First-principles data

hexagonal lanthanum sesquioxide in No. 164, aluminum at the lanthanum position complexed with zirconium at the lanthanum position (AlLa–ZrLa); r²SCAN; E$_b$ for (Al$_\text{La}$-Zr$_\text{La}$)$^{•}$ formed from Al$_\text{La}^{×}$ + Zr$_\text{La}^{•}$ (positive = bound) 0.30 eV; E$_b$ for (Al$_\text{La}$-Zr$_\text{La}$)′ formed from Al$_\text{La}^{×}$ + Zr$_\text{La}$′ (positive = bound) 0.51 eV
triclinic TaSeO$_5$ in No. 1; r²SCAN; maximum polar LO phonon wavenumber 1001 cm^-1
FeCo(110) (Pm-3m)/NaMgAs(101) (P4/nmm) interface; r2SCAN+rVV10; smallest cross-interface atomic separation 2.49 angstrom; dipole potential step across the interface 1.84 eV
triclinic SrLa$_3$Ti$_4$O$_{12}$ in No. 1; r2SCAN+U; conduction-band effective mass at 4° from the c axis 1.2 m_0; effective mass m$_n$* for electrons 5° away from [1−10] 2.0 m_0; effective mass m$_n$* for electrons 2° away from [110] 6.8 m_0
orthorhombic BaRh$_2$In$_5$ in No. 71; r²SCAN; shear modulus G 26.3 GPa; modulus of elasticity in tension 68.9 GPa; ν 0.31; D$_{calc}$ 7.88 g/cc; bulk modulus B 58.5 GPa; Ranganathan–Ostoja-Starzewski anisotropy index 0.50
alpha-magnesium silver antimonide, magnesium self-interstitial (Mg$_\text{i}$); r2SCAN with HSE06 band edges (remark: further charges may be stable); (+2/+1) level relative to the valence band maximum 0.28 eV; (+2/+1) level's depth below the conduction band minimum 0.01 eV; (+1/0) level relative to the valence band maximum 0.29 eV; (+1/0) level's depth below the conduction band minimum 0.00 eV
C15 LuFe$_2$; r²SCAN; volume 15.6 Å3/atom
amorphous indium tungsten tin zinc oxide (W/(In+W+Sn+Zn) = 0.19, Sn/(In+W+Sn+Zn) = 0.18, Zn/(In+W+Sn+Zn) = 0.14); r2SCAN+rVV10 (remark: a learned potential made the glass; this method failed its lab check; its conductivities tend to be low); κ$_{AF}$ at 300 K 0.695 W/m·K; coefficient of thermal diffusivity at 300 K 0.288 mm²/s
Cs2BaCu3F12 in C2/m; r²SCAN; 2p-projected electron count per F site in the occupied bands 5.7; normalized first moment of the occupied F 2p projected density of states about E$_F$ -3.50 eV
monoclinic GaAs$_5$ in No. 9, at a pressure of 6 GPa; rev-vdW-DF2; D(E) averaged from about 0.4 eV below to about 0.4 eV above E$_F$ 0.317 states/eV per atom
rhombohedral Sr₂AuN in R3m; GW (G0W0@r2SCAN); computed direct band gap 1.165 eV
rhombohedral NaLaS$_2$ (sodium lanthanum disulfide) in No. 166; r²SCAN; maximum phonon frequency at Γ (simulation cell) 262.0 cm^-1
Cu2IrWRe2S8 in I-42m, (100) surface; r²SCAN; electron work function 4.44 eV
orthorhombic Y$_4$AlSn$_3$ in No. 25; r²SCAN; enthalpy of formation -0.78 eV per atom
Nb3Ni2 in I4/mmm; r²SCAN; R(450 nm) 57 %; R(550 nm) 60 %; R(633 nm) 58 %; R(650 nm) 58 %
Ba5As2O2 in Ima2; r²SCAN; n$_a$ 2.531; n$_b$ 2.599; n$_c$ 2.552
hexagonal CaPtAl in No. 189; HSE12s; volume 19.8 Å3/atom [lab value: CaPtAl (Pnma): volume 19.82 Å³/atom (293 K, diffraction)]
monoclinic ordered Bi$_2$Se$_{0.5}$S$_{1.5}$Te in No. 6; SevenNet-l3i5+D3(BJ) (machine-learned potential); volume 28.7 Å3/atom
a-In–Ge–Se (19 at.% In, 47 at.% Ge and 34 at.% Se); r2SCAN+rVV10 (remark: a learned potential made the glass; this method failed its lab check; its conductivities tend to be low); 100 K thermal conductivity by the Allen-Feldman (AF) method 0.207 W/m·K; 150 K thermal conductivity by the Allen-Feldman (AF) method 0.225 W/m·K; 200 K thermal conductivity by the Allen-Feldman (AF) method 0.232 W/m·K; 250 K thermal conductivity by the Allen-Feldman (AF) method 0.236 W/m·K; 400 K thermal conductivity by the Allen-Feldman (AF) method 0.240 W/m·K; 500 K thermal conductivity by the Allen-Feldman (AF) method 0.241 W/m·K
LaBi2 in Cmmm; r2SCAN+rVV10; D(E$_F$) 0.44 per eV per atom
monoclinic C$_4$H$_6$O$_7$Sr in No. 4; r2SCAN+rVV10; m*$_{DOS}$ (electrons) 7.2 m_0; effective density of states for electrons at T = 300 K 4.8e+20 cm⁻³; splitting between the lowest and second-lowest conduction bands 0.03 eV; hole mass 3.8 m_0; hole DOS effective mass 6.3 m_0; valence-band effective DOS at 300 K 4e+20 cm⁻³
C15 uranium dialuminide, uniaxial strain ∥ [001]: +2%; HISS; D(E) averaged from about 0.2 eV below to about 0.2 eV above E$_F$ 0.274 states/eV per atom; spin polarization around the Fermi energy -33.90 %; largest local magnetic moment (spin contribution) 2.518 μ_B
trigonal Nb$_2$Fe in No. 164; PBEsol; wavenumber of the lowest-lying optical phonon at the Brillouin zone centre (negative if imaginary) 171.5 cm^-1
Ti2CO2 in P-3m1; r2SCAN+rVV10; enthalpy of formation -2.29 eV per atom
Ti8Mo2Mn in C2/m; r²SCAN; shortest Ti–Mo bond length 2.62 angstrom; shortest Ti–Mn bond length 2.68 angstrom
tetragonal Hf$_2$RhAu$_3$ in No. 99; PBEsol; bulk modulus 186 GPa
monoclinic Pd$_8$AuBi$_2$ in No. 12; r²SCAN; σ$_{abs}$/V for a small spherical nanoparticle in water at λ = 400–700 nm 17 μm²/μm³; σ$_{abs}$/V for a small spherical nanoparticle in water at λ = 700–1350 nm 4.4 μm²/μm³
monoclinic C$_7$H$_7$MnN$_7$O (010) surface in No. 9, top layer N, then H, N (out of CN), H (out of CH$_2$), HN (out of CHN), C (out of CHN), CH (out of CH$_2$), C (out of CN), 2 H, C and N; r2SCAN+rVV10; surface energy 0.25 J m⁻²
tetragonal Rb$_4$InU$_3$O$_{12}$ in No. 139; HSE06; size of the largest magnetic moment inside any uranium atomic sphere 0.87 μ_B
Sc6InS4 in Cmcm, (130) surface, ending in half a plane of In over Sc; r²SCAN; electron work function 3.18 eV
trigonal Li$_3$CeSb$_2$ in No. 164, at T = 300 K; r²SCAN; 100 × F$_{cubic}$/F$_{harmonic}$ at classical thermal displacements 20; percent of heat-carrying phonon scattering due to four-phonon processes 17; percentage contribution of tunneling to thermal conductivity 3
LaPdPt2Ga2 in Cmmm; r²SCAN; electric field gradient (EFG) V$_{zz}$ at lanthanum nuclei -2.86 ×10²¹ V/m²; magnitude of the La quadrupole coupling constant 14.2 MHz; highest NQR transition frequency for La 2.96 MHz; electric field gradient (EFG) V$_{zz}$ at palladium nuclei -3.02 ×10²¹ V/m²; η$_Q$(Pd) 0.12